Simulation summary

LDA gives Nb2V2Pt [Pm] (Pm order with 55% unlike pairs) (remark: doubtful: it includes the strain energy of another functional's geometry) an energy of formation of -0.2 eV/atom.
PBEsol predicts that BaSr3La2O6 [C2] has an energy of formation of -2.8 eV/atom.
r²SCAN gives Li2CdSiTe4 [P1, triclinic] (remark: doubtful: it includes the strain energy of another functional's geometry) an energy of formation of -0.6 eV/atom.
r²SCAN gives a disordered solid solution of Cu2Zn0.667Mg0.333SiSe4 [Pmn2_1, orthorhombic] an energy of formation of -0.5 eV/atom.
r²SCAN predicts that Zn3Pb2SiP6 [C2, monoclinic] has an energy of formation of -0.2 eV/atom.
r²SCAN predicts that InNb4O5F [P4/mmm, tetragonal] has an energy of formation of -2.3 eV/atom.
r²SCAN gives pyrite-type zinc diselenide an energy of formation of -0.4 eV/atom.
r²SCAN predicts that Y2Zn2In3 [Cmcm, orthorhombic] has an energy of formation of -0.5 eV/atom.
SCAN predicts that monoclinic arsenic(III) telluride has an energy of formation of 0.0 eV/atom. Experimentally, it has a formation enthalpy of -37.7 kJ/mol (monoclinic, 298.15 K).
HSE06 gives Ba2PtAu [Amm2, orthorhombic] an energy of formation of -0.8 eV/atom.
rev-vdW-DF2 gives Th2GeBr2 [R-3m, rhombohedral] an energy of formation of -1.3 eV/atom.
r2SCAN+rVV10 gives Cs3I2Cl [P-3m1, trigonal] an energy of formation of -1.9 eV/atom.
PBEsol gives Ga5N2AsSb2 [Cm, monoclinic] an energy of formation of -0.1 eV/atom.
r²SCAN gives ζ-niobia an energy of formation of -2.9 eV/atom. Experimentally, Nb2O5 (phase not stated) has a formation enthalpy of -454 kcal/mol (298 K).
r²SCAN gives CsIO3 [R3m] an energy of formation of -1.0 eV/atom. In the lab, CsIO3 (phase not stated) shows a formation enthalpy of -526.3 kJ/mol (298 K).
r2SCAN+rVV10 gives Bi2Se3 (bismuth triselenide) [P-3m1, trigonal] an energy of formation of -0.4 eV/atom. As measured, Bi2Se3 (R-3m) has a formation enthalpy of -139 kJ/mol (at 298 K, by electromotive force measurements).